Computed values

r2SCAN meta-GGA predicts that a (100) film of CaNiCN (approximately 9 Å thick, indexed in the unit cell of the ordered structure) has a work function of 2.9 eV.
r2SCAN meta-GGA predicts that a (114) slab of Ni2MnGa [I4/mmm] has a work function of 4.4 eV.
r2SCAN meta-GGA gives a (010) slab of PdNi3 [C2/m] (t_film = 7.7 Å) a work function of 4.3 eV.
HSEsol+SOC predicts that a (110) slab of MgRuGa [I4mm] (t_film = 6.7 Å) has a work function of 4.2 eV.
r2SCAN meta-GGA predicts that the (101) surface of La2Rh3IrGe4 [P-4m2] (ending in 2 Rh over 2 Ge) has a work function of 4.9 eV.
r2SCAN meta-GGA predicts that a (010) slab of Fe2Pt5 [C2/c] has a work function of 5.2 eV.
r2SCAN meta-GGA predicts that a (10-1) slab of Ti6ON5 [C2/m] has a work function of 2.6 eV.
optB88-vdW predicts that a (010) slab of ScHf5C6 [C2/m] (t_film = 4.9 Å) has a work function of 3.7 eV.
r2SCAN meta-GGA gives the (30-31) surface of D019 Ti3In [P63/mmc] a work function of 4.2 eV.
r2SCAN meta-GGA predicts that a (001) slab of LaRh2ZnSi [P4/nmm] (terminated by 2 Zn over Rh) has a work function of 3.5 eV.
r2SCAN meta-GGA predicts that a (001) slab of TiV2C2 [Immm] (terminated by half a layer of Ti over C) has a work function of 2.6 eV.
r2SCAN meta-GGA predicts that a (100) slab of FeNi4Al [C2/m] (t_film = 11.4 Å) has a work function of 4.4 eV.
r2SCAN meta-GGA gives a (100) slab of Zr5AlSn2 [I4/mcm] (terminated by Zr over Sn) a work function of 4.1 eV.
r2SCAN meta-GGA predicts that a (20-23) slab of hcp Sc [P6_3/mmc] has a work function of 3.1 eV. When Sc (P63/mmc) is measured, the work function is 3.5 eV.
GGA-PBEsol gives a (102) slab of YPd2Si2 [I4/mmm] a work function of 4.0 eV.
r2SCAN meta-GGA predicts that the (100) surface of LiCa2Si3 [Pnnm] (ending in Ca over Si) has a work function of 3.7 eV.